{"compound": "DyNbO4", "space_group": "C2/c", "method": "HISS", "hole conductivity effective mass (directional harmonic mean) [m₀]": 1.544, "largest on-site spin moment [Bohr magnetons]": 4.940}
{"compound": "fluorite ceria", "system": "scandium incorporated on the cerium sublattice (Sc_Ce)", "method": "HSE06", "remark": "the host may rearrange around Sc_Ce(+1)", "net spin moment at charge +1 [Bohr magnetons]": 2}
{"compound": "tetragonal W3Fe", "space_group": "P4/mmm", "method": "r2SCAN+DMFT at 600 K with a fixed double counting", "relative DMFT spectral weight of the magnetic ions at the poorer gap edge (taken as 0 for no gap or a gap set by a wide band) [%]": 0.00}
{"compound": "tetragonal samarium oxybromide (SmOBr)", "space_group": "P4/nmm", "system": "absolute temperature 600 K", "method": "r2SCAN+rVV10", "cubic anharmonic force as a percentage of the harmonic force at classical thermal displacements": 20, "4ph percentage of the scattering rate of heat-carrying modes": 14, "coherence contribution to lattice thermal conductivity in percent": 5}
{"compound": "cubic Li3Mn4PaO12", "space_group": "Im-3", "method": "r2SCAN+U shifted to the HSE06 gap", "optical absorption coefficient for vertical transitions at a wavelength of 589 nm [per μm]": 0.00, "maximum theoretical PV efficiency for a 0.5-micrometer-thick absorber (direct absorption only) [%]": 15.6}
{"compound": "half-Heusler VRuSb", "space_group": "F-43m", "system": "(110) surface, 10.6 Å film", "method": "MACE-MPA-0+D3(BJ) (machine-learned potential)", "surface energy σ [J/m2]": 1.9}
{"compound": "Ca4CoNi2C5", "space_group": "C2/m", "method": "r2SCAN", "hull distance [meV/atom]": 12, "cohesive energy (E_coh) [eV per atom]": 5.27, "crystal density [g/cm^3]": 3.52}
{"compound": "monoclinic YIn2AlS6", "space_group": "C2/c", "method": "r2SCAN+rVV10", "remark": "without LO-TO splitting", "maximum zone-center phonon frequency (no LO-TO splitting) [cm^-1]": 484}
{"compound": "rhombohedral SrPdF6(11-20) slab", "space_group": "R-3m", "system": "3.6-Å-thick slab", "method": "r2SCAN", "CBM depth below vacuum [eV]": 6.1}
{"compound": "hexagonal SrPdCu", "space_group": "P-6m2", "method": "r2SCAN", "formation energy per atom [eV per atom]": -0.4}
{"compound": "cubic La3InBr3", "space_group": "Pm-3m", "method": "r2SCAN+rVV10", "volume per atom [A^3/atom]": 34}
{"compound": "cubic Sc6Ga2CN", "space_group": "Fm-3m", "method": "r2SCAN", "ε″ (interband, 0.5 eV)": 0.00, "ε″ (interband, 0.75 eV)": 0.27, "ε″ (interband, 1 eV)": 7.3, "ε″ (interband, 1.25 eV)": 13, "ε″ (interband, 1.5 eV)": 18, "ε″ (interband, 2 eV)": 23}
{"compound": "stannite Cu2ZnGeSe4", "space_group": "I-42m", "system": "at 300 K", "method": "r2SCAN", "frequency ω at which the normalized cumulative κL reaches 50% [cm^-1]": 32, "frequency ω at which the normalized cumulative κL reaches 90% [cm^-1]": 80}
{"compound": "orthorhombic La3NS3", "space_group": "Pnma", "system": "valence-band holes", "method": "HSE06 with spin–orbit coupling", "thermoelectric power at 900 K and a carrier density of 1e+18 cm⁻³ [uV/K]": 770, "thermoelectric power at 900 K and a carrier density of 1e+19 cm⁻³ [uV/K]": 572, "thermoelectric power at 900 K and a carrier density of 1e+20 cm⁻³ [uV/K]": 374, "thermoelectric power at 900 K and a carrier density of 1e+21 cm⁻³ [uV/K]": 182}
{"compound": "VAl4O7", "space_group": "Cmcm", "system": "neutral O interstitial, 24-atom cell", "method": "r2SCAN", "total spin moment ms of the cell [Bohr magnetons]": 4, "largest on-site spin moment [Bohr magnetons]": 1.659}
{"compound": "tetragonal lead titanate", "space_group": "P4mm", "method": "revPBE+D3", "volume per atom [A^3/atom]": 13, "measured": "volume 12.66 Å³/atom (90 K, diffraction)"}
{"compound": "2H beta-gallium selenide", "system": "chlorine incorporated on the selenium sublattice (Cl_Se), at the allowed chemical potentials that minimize its formation energy", "method": "r2SCAN+rVV10 with HSE06 band edges", "formation energy for EF in the middle of the band gap [eV]": 1.21}
{"compound": "orthorhombic CuAlSSe", "space_group": "I2_12_12_1", "method": "HSE06", "calculated minimum direct band gap [eV]": 2.664}
{"compound": "trigonal NiTiTe2", "space_group": "P-3m1", "method": "r2SCAN+rVV10", "maximum magnetic moment on an individual atom [Bohr magnetons]": 0.64, "saturation magnetic polarisation Js [T]": 0.00, "absolute value of the spin polarization at EF [%]": 38}
{"compound": "monoclinic cerium diphosphide (CeP2)", "space_group": "P2_1/c", "system": "(010) surface, 6.2-Å-thick slab", "method": "BEEF-vdW", "remark": "doubtful: it includes the strain energy of another functional's geometry", "surface energy σ [J/m2]": 0.8}
{"compound": "monoclinic Sr2Bi2O2Te3", "space_group": "C2/m", "system": "valence-band holes", "method": "HSE06 with spin–orbit coupling", "thermoelectric power at 300 K and a carrier density of 1e+18 cm⁻³ [uV/K]": 402, "thermoelectric power at 300 K and a carrier density of 1e+19 cm⁻³ [uV/K]": 226, "thermoelectric power at 300 K and a carrier density of 1e+21 cm⁻³ [uV/K]": 33}
{"compound": "monoclinic Ba3Ag2Zn4", "space_group": "C2/m", "method": "r2SCAN", "absorption cross section per particle volume (C_abs/V) for a small sphere immersed in water, 400 to 700 nm [μm²/μm³]": 39, "absorption cross section per particle volume (C_abs/V) for a small sphere immersed in water, 700 to 1350 nm [μm²/μm³]": 5.6}
{"compound": "LaMn2GeP", "space_group": "I4mm", "method": "r2SCAN", "average Bader charge of La [e]": 1.47, "average Bader charge of Mn [e]": 0.55, "average Bader charge of Ge [e]": -1.14, "average Bader charge of P [e]": -1.44}
{"compound": "perovskite lanthanum yttrium oxide", "system": "lanthanum vacancy (V_La)", "method": "HSE06", "(1+/1-) transition level above the valence band [eV]": 1.37, "(1+/1-) transition level below the conduction band [eV]": 4.96}
{"compound": "Cs2SF6", "space_group": "P-3m1", "method": "r2SCAN", "electric field gradient (EFG) Vzz at cesium nuclei [×10²¹ V/m²]": 3.50, "electric field gradient asymmetry η at the cesium nucleus": 0.00, "Cs quadrupolar coupling magnitude [MHz]": 0.290, "highest pure quadrupole resonance frequency of cesium [MHz]": 0.062, "electric field gradient (EFG) Vzz at sulfur nuclei [×10²¹ V/m²]": -0.053, "electric field gradient asymmetry η at the sulfur nucleus": 0.00}
{"compound": "orthorhombic RuPt4NiGe4", "space_group": "Amm2", "method": "HSE12s", "calculated bandgap [eV]": 0.0}
{"compound": "AlSiPo", "space_group": "R-3m", "method": "r2SCAN shifted to the HSE06 gap with spin–orbit coupling", "refractive index n (λ → ∞)": 3.14, "electronic dielectric constant": 9.87, "RI at 589 nm": 3.78, "static electronic birefringence": 0.231, "birefringence Δn at 589 nm": 0.343, "direct-transition absorption onset at α = 1 × 10⁴ cm⁻¹ [eV]": 1.87}
{"compound": "orthorhombic thulium tritelluride (TmTe3)", "space_group": "Cmcm", "method": "r2SCAN+rVV10", "remark": "metallic, and in good metals electrons carry most of the heat", "ratio of bulk modulus to shear modulus": 1.92, "compressional wave velocity [km/s]": 3.20, "transverse acoustic velocity [km/s]": 1.78, "average elastic wave velocity vm [km/s]": 1.98, "Debye temperature [K]": 191, "minimum lattice thermal conductivity [W/m·K]": 0.40}
{"compound": "hexagonal PdReN2", "space_group": "P-6m2", "method": "r2SCAN", "G [GPa]": 138, "elastic modulus [GPa]": 358}
{"compound": "tetragonal Rh2CrGe", "space_group": "I4/mmm", "method": "r2SCAN", "density of electronic states at εF [per eV per atom]": 0.37}
{"compound": "NaPbPdO4", "space_group": "C2/c", "method": "r2SCAN", "electric field gradient (EFG) Vzz at sodium nuclei [×10²¹ V/m²]": -0.36, "electric field gradient asymmetry η at the sodium nucleus": 0.89, "Na quadrupolar coupling magnitude [MHz]": 0.904, "highest pure quadrupole resonance frequency of sodium [MHz]": 0.508, "electric field gradient (EFG) Vzz at lead nuclei [×10²¹ V/m²]": -27.6, "electric field gradient asymmetry η at the lead nucleus": 0.45}
{"compound": "Mg2Fe3Sb", "space_group": "R-3m", "method": "r2SCAN", "electric field gradient (EFG) Vzz at magnesium nuclei [×10²¹ V/m²]": -0.91, "electric field gradient asymmetry η at the magnesium nucleus": 0.00, "Mg quadrupolar coupling magnitude [MHz]": 4.38, "highest pure quadrupole resonance frequency of magnesium [MHz]": 1.31, "electric field gradient (EFG) Vzz at iron nuclei [×10²¹ V/m²]": -7.13, "electric field gradient asymmetry η at the iron nucleus": 0.28}